DFT results

Compound & Symmetry & System & Theory & Remark & Result & measured \\
\hline
Ga2AlP2Sb & I-4m2 & - & DFT (PBEsol) & - & calculated direct gap E_g,dir 0.470 eV & - \\
K2ZnCH6 & Pnma, No. 62 & - & r2SCAN meta-GGA & - & density 2.06 g cm⁻³; energy relative to competing phases 36 meV/atom; E_coh per atom 2.74 eV/atom & - \\
c-boron nitride & - & at 6 GPa & PBEsol on HSE06 bands+SOC & - & μ_n (directional avg., T = 300 K) 1301 cm²/(V s); isotropically averaged hole mobility (T = 300 K) 382.7 cm²/(V s) & BN (cubic, F-43m) at ambient pressure: hole mobility = 500 cm²/(V s) (300 K); BN (zincblende, F-43m): electron mobility = 200 cm²/(V s) (n-type, highest achieved, donor density 6e16 cm-3) \\
Ca1 F5 Ru1 & C2/c, No. 15 & - & DFT (PBE) & - & net magnetization 0.14 μ_B/atom & - \\
C1 F1 La1 Y1 & R-3m, No. 166 & (2,2) superlattice & DFT (PBEsol) & - & density 6.208 g cm⁻³; nearest-neighbor distance averaged over all atoms 2.498 Å; lattice parameter a 3.597 Å; cell parameter along the c axis 37.07 Å; La–neighbour distance averaged over the 6 closest atoms 2.709 Å; Y–neighbour distance averaged over the 6 closest atoms 2.484 Å & - \\
lanthanum scandate (LaScO3) & P3m1, No. 156 & - & PW91 & - & lowest zone-center optical phonon frequency (negative if imaginary) 125.2 cm^-1; ⟨ε_∞⟩ 4.954; direction-averaged n(0) 2.226; optical anisotropy Δn (n_e − n_o) -0.052 & LaScO3 (Pnma): refractive index = 2.15 (film, ellipsometry at 400 nm) \\
Nb7 Zr1 & Im-3m, No. 229 & - & r2SCAN meta-GGA & - & density 8.30 g cm⁻³; energy relative to competing phases 60 meV/atom; E_coh per atom 6.28 eV/atom; electronic DOS g(E_F) 1.50 per eV per atom & - \\
tetragonal MnFeAs & P4/nmm, No. 129 & - & r2SCAN meta-GGA & - & density 7.02 g cm⁻³; energy relative to competing phases 7 meV/atom; E_coh per atom 3.88 eV/atom; electronic DOS g(E_F) 0.04 per eV per atom & - \\
Ba1 Cu2 Sn2 & C2/m, No. 12 & - & r2SCAN meta-GGA & - & spectral width of the hyperbolic region 0.00 eV; C* value in CIELAB colour space 4; lightness in CIE L*a*b* colour space 76; a* value -3; b* component in CIE L*a*b* color space 2; lowest plasma energy E_p over electric-field directions 3.49 eV & - \\
O5 Sr4 & R-3m, No. 166 & - & r2SCAN meta-GGA & - & formation energy -1.14 eV/atom & - \\
ordered In0.5Ga0.5Se & - & nanosheet, 180°-twisted bilayer, Se-on-Se stacking & PBE+D3 & doubtful: it includes the strain energy of another functional's geometry & interlayer binding energy of the bilayer 0.183 J m⁻² & - \\
Ag1 Li1 O2 & C2/m, No. 12 & - & r2SCAN meta-GGA & - & density 5.64 g cm⁻³; energy relative to competing phases 44 meV/atom; E_coh per atom 3.39 eV/atom & - \\
zinc-blende GaP & F-43m & - & r2SCAN+D3(BJ) & - & mean atomic volume 20.3 Å^3/atom & volume = 20.24 Å³/atom (diffraction) \\
orthorhombic tin selenide & Pnma, No. 62 & nanosheet, N = 2 layers & LAK & doubtful & direction-averaged hole mass m_h (harmonic mean) 0.241 mₑ & - \\
ordered Ga0.5Al0.5As0.5P0.5 & Cm, No. 8 & uniaxial strain ε = +1.5% along [100] & DFT-LDA & doubtful: the result may owe much to the strain of another method's geometry & calculated direct gap E_g,dir 1.321 eV & - \\
Ag1 Au1 I2 & I4/mcm, No. 140 & - & DFT-LDA & - & lowest zone-center optical phonon frequency (negative if imaginary) -82.45 cm^-1 & - \\
Be1 F6 Ge1 & R-3, No. 148 & - & r2SCAN+U & - & density 4.15 g cm⁻³ & - \\
gold(III) chloride (AuCl3) & P2_1/c, No. 14 & - & r2SCAN+D4 & - & net magnetization 0.00 μ_B/atom & - \\
LiGaGe & P63mc & (10-11) surface & DFT (PBE) & - & E_surf 0.69 J m⁻² & - \\
Si6 Tc1 Ti2 & C222, No. 21 & - & r2SCAN meta-GGA & - & shear modulus G 143.8 GPa; elastic modulus (E) 338 GPa & - \\
Ba1 Pt1 & P6_3/mmc, No. 194 & - & r2SCAN+rVV10 & - & density 9.24 g cm⁻³; energy relative to competing phases -31 meV/atom; E_coh per atom 5.03 eV/atom; electronic DOS g(E_F) 0.24 per eV per atom & - \\
indium telluride chloride (InTeCl) & P2_1/m, No. 11 & - & r2SCAN+rVV10 & - & formation energy -0.85 eV/atom & - \\
Sr1 Zn5 & P6/mmm, No. 191 & using the SrAg5 cell parameters & r2SCAN meta-GGA & - & calculated electronic band gap 0.00 eV & - \\
Br2 Ca2 P2 Th1 & R-3m, No. 166 & - & r2SCAN+rVV10, without spin-orbit coupling, averaged at 300 K & - & mean hole effective mass m_h* 1.16 mₑ & - \\